DFT results

formula; space group; case; method; remark; result; lab value
Re₃Se₄Te₂; P3̄m1, No. 164; -; r²SCAN-L; -; calculated band gap Eg 0.00 eV; -
TlCuPSe₃; P2₁/c, No. 14; -; r²SCAN shifted to the HSE06 gap; -; "nb(589 nm) 3.06; n(589 nm) at 51° from the a axis 3.08; n at 589 nm along the indicatrix axis 10° from the crystallographic c axis 3.25"; -
C12H8AgAsF6N4S; P-1; -; r²SCAN+rVV10; -; "S-site Vzz 15.0 ×10²¹ V/m²; quadrupole asymmetry parameter for sulfur 0.43; size of the S NMR quadrupolar coupling CQ 25.2 MHz; highest NQR transition frequency for S 13.0 MHz"; -
CaAuP; P6₃/mmc, No. 194; -; PET-OMAD-S (machine-learned potential); without LO-TO splitting; highest phonon wavenumber at q = 0 (without LO–TO splitting) 262 1/cm; -
La₃IrC₄; C2/m, No. 12; -; r2SCAN meta-GGA; -; "PDOS(EF) of lanthanum 5d orbitals per eV per atom of La 0.32; PDOS(EF) of lanthanum 4f orbitals per eV per atom of La 0.047; PDOS(EF) of iridium 5d orbitals per eV per atom of Ir 0.084; PDOS(EF) of carbon 2p orbitals per eV per atom of C 0.065"; -
amorphous Hf55Ta45 oxide; -; -; r²SCAN+rVV10; a learned potential made the glass; "high-frequency dielectric constant 4.32; static relative permittivity 19.7"; -
Sr6HfO8; Fm-3m; neutral Sr vacancy, Sr-rich; r2SCAN meta-GGA; -; "formation energy without structural relaxation 9.34 eV; change in total magnetic moment 2 Bohr magnetons"; -
Ta2NbB2; Cmmm; (310) surface; r2SCAN meta-GGA; -; electron work function 4.45 eV; -
GeCr2VSe2S4; P1; -; PBEsol+DMFT; -; calculated band gap Eg 0.00 eV; -
AlGeTe; R3̄m, No. 166; -; r²SCAN+rVV10; -; "Al-site Vzz -3.00 ×10²¹ V/m²; quadrupole asymmetry parameter for aluminum 0.00; size of the Al NMR quadrupolar coupling CQ 10.6 MHz; highest NQR transition frequency for Al 3.19 MHz; Ge-site Vzz -6.41 ×10²¹ V/m²; quadrupole asymmetry parameter for germanium 0.00"; -
NbMn; Pm3̄m, No. 221; -; DFT-LDA; -; volume per atom 13.5 Å3/atom; -
SrNi12Si6; R-3m; -; r2SCAN meta-GGA; -; "average Bader volume of Sr 17.9 Å³; average Bader volume of Ni 13.1 Å³; average Bader volume of Si 11.4 Å³"; -
Fe₅Si₃; Cmmm, No. 65; -; r2SCAN meta-GGA; -; g(EF) 0.24 per eV per atom; -
CdRh₂O₄ spinel; -; fixed ZnRh₂O₄ cell; HSE06+BSE; -; 589 nm refractive index with excitonic contributions included 2.684; -
CeAl2; Fd-3m; -; r²SCAN+D4; -; formation enthalpy -0.51 eV per atom; formation enthalpy = -150 kJ/mol (powder, 300 K, direct isoperibol calorimetry)
monoclinic NaSbS2; C2/c; Ni on Sb's site; r²SCAN with HSE06 band edges; -; "(0/1−) charge transition level above the VBM 0.30 eV; (0/1−) charge transition level below the CBM 1.27 eV; (1−/3−) charge transition level above the VBM 1.34 eV; (1−/3−) charge transition level below the CBM 0.23 eV"; -
PbZrO3; Pbam; Pb on Zr's site; r²SCAN with HSE06 band edges; -; "no-phonon line energy for electron trapping by the defect in charge state -1 2.24 eV; relaxation energy for electron capture in charge state -1 1.03 eV; ⟨ħω⟩ (e⁻ capture, initial q = -1) 62 meV; Huang–Rhys factor S (lower bound, electron capture, q = -1) 16.4; classical electron capture barrier ΔEb (initial charge -1) 0.36 eV; vertical emission energy for radiative electron capture by the -1 state 1.21 eV"; -
HfSiO4; I41/amd; Si on Hf's site next to Si on Hf's site; HSE06 hybrid DFT; Si_Hf–Si_Hf(+4) may not be converged; M_tot (q = +4) 4 Bohr magnetons; -
Na₂C₆O₄Br₂·4H₂O; P1̄, No. 2; -; r²SCAN+rVV10 shifted to the HSE06 gap; -; "refractive index nearly perpendicular to (100) at a wavelength of 589 nm 1.60; n at 589 nm along the indicatrix axis 5° from the crystallographic c axis 1.88; real part of the refractive index at 589 nm with the electric field 24° off the b axis 2.25"; -
CaCr₂Se₄; P2/m, No. 10; temp. 600 K; r2SCAN meta-GGA; -; "median group velocity of heat-carrying phonons along the direction of highest thermal conductivity 1.8 km s⁻¹; median relaxation time of heat-carrying phonons along the highest-κ direction 5.1 ps"; -
Au4Zn3; I4/mmm; -; r2SCAN meta-GGA; -; "PDOS(EF) of gold 5d orbitals per eV per atom of Au 0.061; PDOS(EF) of zinc 3d orbitals per eV per atom of Zn 0.008"; -
Cd3BeS3Te; R3m; -; DFT (PBEsol); doubtful; "orientationally averaged electronic relative permittivity εr,∞ 6.988; n∞ (orientational average) 2.643"; -
La₂Rh₂Si; C2/c, No. 15; -; r2SCAN meta-GGA; -; "La-site Vzz -13.2 ×10²¹ V/m²; quadrupole asymmetry parameter for lanthanum 0.75; size of the La NMR quadrupolar coupling CQ 65.8 MHz; highest NQR transition frequency for La 13.3 MHz; Rh-site Vzz 17.1 ×10²¹ V/m²; quadrupole asymmetry parameter for rhodium 0.33"; -
OsGaO₄; P2₁/c, No. 14; (100) plane strained biaxially by +1%; DFT (PBEsol); -; volume per atom 10.6 Å3/atom; -
Nb₂CP; P6₃/mmc, No. 194; partner: Ru(0001), face: (0 0 1); r2SCAN meta-GGA; -; work of adhesion Wad on Ru(0001) (r2SCAN) 4.92 J/m^2; -
BaAu₂NbS₄; I4/mmm, No. 139; -; r2SCAN meta-GGA; -; "theoretical density 5.59 g/cm³; E_compound − E_competing phases 188 meV/atom; atomization energy per atom 4.36 eV per atom; DOS at the Fermi level 0.05 per eV per atom"; -
HfZr4Rh; C2/m; -; r2SCAN meta-GGA; -; "hyperbolic spectral bandwidth Δ(ħω) 0.00 eV; mean imaginary part of the interband dielectric function from 800 to 2500 nm 51"; -
PtSe₂Cl₂; C2/m, No. 12; -; r²SCAN+rVV10; -; volume per atom 22.7 Å3/atom; -
RhPdGe; Pnma; -; r2SCAN meta-GGA; -; "NN Rh–Ge separation 2.41 Å; NN Pd–Ge separation 2.56 Å"; -
Fe₄Al₃; I4/mmm, No. 139; -; r²SCAN, from the Fermi surface; -; average plasma frequency ωp 3.06 eV; -
CuSeO4·H2O; P-1; -; r2SCAN meta-GGA; -; "root-mean-square displacement of Cu along one axis at 0 K 0.045 Å; root-mean-square displacement of H along one axis at 0 K 0.139 Å; root-mean-square displacement of Se along one axis at 0 K 0.038 Å; root-mean-square displacement of O along one axis at 0 K 0.065 Å"; -
Y11W12O45(BO3); Cm; -; r²SCAN+U; the magnetic order is undecided; "max. atomic moment 0.43 Bohr magnetons; saturation magnetic polarisation Js 0.00 T; energy of the lowest non-ferromagnetic order relative to the ferromagnetic state 0.0 meV per magnetic atom"; -